{"compound": "LaAlO3", "space_group": "C2/c", "method": "DFT-r2SCAN", "atomic volume [Å3/atom]": 14.4, "lab value": "LaAlO3 (Pm-3m): volume = 11.11 Å³/atom (diffraction)"}
{"compound": "BaMg2IrGe", "space_group": "P4/mmm, no. 123", "method": "DFT-r2SCAN", "ΔE_f [eV/atom]": -0.43}